Calculations on YSc2In3Te4S2 (C2, monoclinic) with MACE-MPA-0 (machine-learned potential) yield a volume per atom of 29.9 A^3/atom.
Calculations on SrCaLu2O5 (Pbam, orthorhombic) with r2SCAN yield a volume per atom of 14.2 A^3/atom.
Calculations on Mg6Pd (Cmcm) with r2SCAN yield a volume per atom of 20.7 A^3/atom.
Calculations on wurtzite MgTe (P63mc) (-1% uniaxial strain along [11-20]) with LAK yield a volume per atom of 34.5 A^3/atom. In experiments on unstrained MgTe (P63mc), the volume is 33.00 Å³/atom (diffraction).
Calculations on La2Pd4Ga3Si (P-4m2, tetragonal) with HSE06 yield a volume per atom of 19.4 A^3/atom.
Calculations on H6O2ICl (R3m, rhombohedral) with sX-LDA yield a volume per atom of 12.9 A^3/atom.
With rev-vdW-DF2, we obtain for γ-GaSe (R3m) (+2.4% uniaxial strain along [1-100]) a volume per atom of 25.3 A^3/atom. As measured, unstrained GaSe (P63/mmc) has a volume of 24.24 Å³/atom (diffraction).
Calculations on Zr3NiRh2 (Cmmm, orthorhombic) with r2SCAN yield a volume per atom of 17.2 A^3/atom.